{"compound": "C8 Nb5 W3", "space_group": "I4/mmm, tetragonal", "method": "PBEsol", "mass per unit volume [g cm⁻³]": 10.79, "average nearest-neighbor distance [Å]": 2.195, "lattice parameter a [Å]": 6.232, "c [Å]": 8.813, "mean Nb–neighbor distance (6 nearest neighbors) [Å]": 2.208, "mean W–neighbor distance (6 nearest neighbors) [Å]": 2.196}
{"compound": "Mn2 Rh3 Sb1", "space_group": "P-3m1, trigonal", "method": "r2SCAN+rVV10", "mass per unit volume [g cm⁻³]": 10.09, "formation energy with respect to competing phases [meV/atom]": 2, "cohesive energy (E_coh) [eV atom⁻¹]": 5.06, "DOS(E_F) [per eV per atom]": 0.23}
{"compound": "scheelite-type RbReO4", "method": "optB86b-vdW", "mass per unit volume [g cm⁻³]": 4.98, "formation energy with respect to competing phases [meV/atom]": -196, "lab value": "density = 4.99 g/cm³ (H0_4)"}
{"compound": "double perovskite Sr2YbRuO6", "method": "r2SCAN", "mass per unit volume [g cm⁻³]": 6.76, "formation energy with respect to competing phases [meV/atom]": -37, "cohesive energy (E_coh) [eV atom⁻¹]": 5.54}
{"compound": "Ba1 H3 Pd1", "space_group": "Cmcm, orthorhombic", "method": "r2SCAN", "mass per unit volume [g cm⁻³]": 5.65, "cohesive energy (E_coh) [eV atom⁻¹]": 2.95, "DOS(E_F) [per eV per atom]": 0.143}
{"compound": "Ne1 Te2", "space_group": "Pmmm, orthorhombic", "method": "optB86b-vdW", "mass per unit volume [g cm⁻³]": 4.66, "DOS(E_F) [per eV per atom]": 0.458}
{"compound": "Co1 F6 Na3", "space_group": "P2_1/c, monoclinic", "method": "r2SCAN+U", "mass per unit volume [g cm⁻³]": 3.31, "formation energy with respect to competing phases [meV/atom]": -31}
{"compound": "Ag3 F7 Mg2", "space_group": "I4/mmm, tetragonal", "method": "r2SCAN", "mass per unit volume [g cm⁻³]": 5.55, "formation energy with respect to competing phases [meV/atom]": 23, "cohesive energy (E_coh) [eV atom⁻¹]": 3.99}
{"compound": "F6 Fe1 Na1 Pd1", "space_group": "R3, rhombohedral", "method": "r2SCAN+U", "mass per unit volume [g cm⁻³]": 3.94, "formation energy with respect to competing phases [meV/atom]": 75}
{"compound": "Bi7 Gd7 Pt6", "space_group": "R3, rhombohedral", "method": "r2SCAN", "mass per unit volume [g cm⁻³]": 11.74, "formation energy with respect to competing phases [meV/atom]": 21, "cohesive energy (E_coh) [eV atom⁻¹]": 5.01, "DOS(E_F) [per eV per atom]": 0.00}
{"compound": "Bi1 Sr1 Tl2", "space_group": "P4mm, tetragonal", "method": "r2SCAN", "mass per unit volume [g cm⁻³]": 8.91, "cohesive energy (E_coh) [eV atom⁻¹]": 2.56, "DOS(E_F) [per eV per atom]": 0.241}
{"compound": "H2 O2 Zn1", "space_group": "P2_12_12_1, orthorhombic", "method": "r2SCAN", "mass per unit volume [g cm⁻³]": 3.15, "formation energy with respect to competing phases [meV/atom]": -1, "cohesive energy (E_coh) [eV atom⁻¹]": 3.65, "lab value": "density = 3.05 g/cm³ (ε)"}
{"compound": "Ba1 Eu2 O5 Ti1", "space_group": "Immm, orthorhombic", "method": "r2SCAN", "mass per unit volume [g cm⁻³]": 7.11, "formation energy with respect to competing phases [meV/atom]": 1, "cohesive energy (E_coh) [eV atom⁻¹]": 6.07, "DOS(E_F) [per eV per atom]": 0.17}
{"compound": "CsMoI4", "space_group": "R3m", "method": "r2SCAN+rVV10", "mass per unit volume [g cm⁻³]": 4.81, "formation energy with respect to competing phases [meV/atom]": 57, "cohesive energy (E_coh) [eV atom⁻¹]": 2.92}
{"compound": "rock-salt ZnSe", "method": "PBEsol", "mass per unit volume [g cm⁻³]": 6.568, "average nearest-neighbor distance [Å]": 2.633, "lattice parameter a [Å]": 5.265, "shortest Zn nearest-neighbor distance [Å]": 2.633, "lab value": "ZnSe (cubic, F-43m): density = 5.264 g/cm³ (single crystal, 300 K)"}
{"compound": "Te5I2", "space_group": "R-3m", "method": "vdW-DF-cx", "mass per unit volume [g cm⁻³]": 6.27, "DOS(E_F) [per eV per atom]": 0.03}
{"compound": "Be3 Br1 Na4 P3", "space_group": "P-6m2, hexagonal", "method": "r2SCAN+rVV10", "mass per unit volume [g cm⁻³]": 2.10, "cohesive energy (E_coh) [eV atom⁻¹]": 3.05}
{"compound": "Br1 In1", "space_group": "Pnma, orthorhombic", "method": "PBE", "mass per unit volume [g cm⁻³]": 4.72, "formation energy with respect to competing phases [meV/atom]": 2, "cohesive energy (E_coh) [eV atom⁻¹]": 2.53, "lab value": "Br1 In1 (orthorhombic, Cmcm): density = 4.96 g/cm³"}
{"compound": "Au1 Pd1", "space_group": "Pm-3m, cubic", "method": "r2SCAN", "mass per unit volume [g cm⁻³]": 15.48, "formation energy with respect to competing phases [meV/atom]": -11, "cohesive energy (E_coh) [eV atom⁻¹]": 3.85, "DOS(E_F) [per eV per atom]": 0.62}
{"compound": "ThV2O7", "space_group": "P63/mmc", "method": "r2SCAN", "mass per unit volume [g cm⁻³]": 3.22, "formation energy with respect to competing phases [meV/atom]": 20, "cohesive energy (E_coh) [eV atom⁻¹]": 6.53, "lab value": "ThV2O7 (α): density = 4.6 g/cm³"}
{"compound": "Pt5 Sc2 Ti1", "space_group": "I4/mmm, tetragonal", "method": "PBE", "mass per unit volume [g cm⁻³]": 14.10, "cohesive energy (E_coh) [eV atom⁻¹]": 6.11, "DOS(E_F) [per eV per atom]": 0.77}
{"compound": "TlSnSbS3", "space_group": "Cc", "method": "r2SCAN", "mass per unit volume [g cm⁻³]": 5.36, "formation energy with respect to competing phases [meV/atom]": 21, "cohesive energy (E_coh) [eV atom⁻¹]": 3.21}
{"compound": "K3 Nb3 O14 V2", "space_group": "P-3m1, trigonal", "method": "r2SCAN+rVV10", "mass per unit volume [g cm⁻³]": 3.68, "formation energy with respect to competing phases [meV/atom]": 69, "cohesive energy (E_coh) [eV atom⁻¹]": 5.99}
{"compound": "Ba2 Li1 Na1 O8 V2", "space_group": "P-3m1, trigonal", "method": "r2SCAN", "mass per unit volume [g cm⁻³]": 4.21, "formation energy with respect to competing phases [meV/atom]": 103, "cohesive energy (E_coh) [eV atom⁻¹]": 5.55}
{"compound": "Li2Ba2LaN3", "space_group": "P3m1", "method": "rev-vdW-DF2", "mass per unit volume [g cm⁻³]": 4.87, "DOS(E_F) [per eV per atom]": 0.354}
{"compound": "RbTmS2", "space_group": "R-3m", "method": "PBE", "mass per unit volume [g cm⁻³]": 4.92, "formation energy with respect to competing phases [meV/atom]": -174}
{"compound": "Cs1 H1 Mo1 O4", "space_group": "P2_1/c, monoclinic", "method": "r2SCAN", "mass per unit volume [g cm⁻³]": 3.80, "formation energy with respect to competing phases [meV/atom]": 36, "cohesive energy (E_coh) [eV atom⁻¹]": 4.82}
{"compound": "VO(PO4)", "space_group": "P4/n", "method": "r2SCAN+U", "mass per unit volume [g cm⁻³]": 3.37, "formation energy with respect to competing phases [meV/atom]": -66}
{"compound": "kotulskite (PdTe)", "space_group": "P6_3/mmc, hexagonal", "method": "PBEsol", "mass per unit volume [g cm⁻³]": 9.247, "average nearest-neighbor distance [Å]": 2.781, "lattice parameter a [Å]": 4.158, "c [Å]": 5.612, "mean bond length between the Pd site and its 8 nearest neighbours [Å]": 2.787, "lab value": "density = 9.18 g/cm³ (kotulskite, nickeline type), a = 4.152, c = 5.671 Å (NiAs-type hexagonal, powder X-ray diffraction)"}
{"compound": "Ra1 Te3", "space_group": "P-42_1m, tetragonal", "method": "r2SCAN+rVV10", "mass per unit volume [g cm⁻³]": 6.86, "formation energy with respect to competing phases [meV/atom]": -33, "cohesive energy (E_coh) [eV atom⁻¹]": 3.35}
{"compound": "Co1 W2", "space_group": "Fm-3m, cubic", "method": "PBEsol", "mass per unit volume [g cm⁻³]": 15.28, "average nearest-neighbor distance [Å]": 2.469, "lattice parameter a [Å]": 5.702, "mean bond length between the W site and its 4 nearest neighbours [Å]": 2.469}
{"compound": "Cu3PS4", "space_group": "Pmn21", "method": "r2SCAN", "mass per unit volume [g cm⁻³]": 4.24, "formation energy with respect to competing phases [meV/atom]": -77, "cohesive energy (E_coh) [eV atom⁻¹]": 3.73}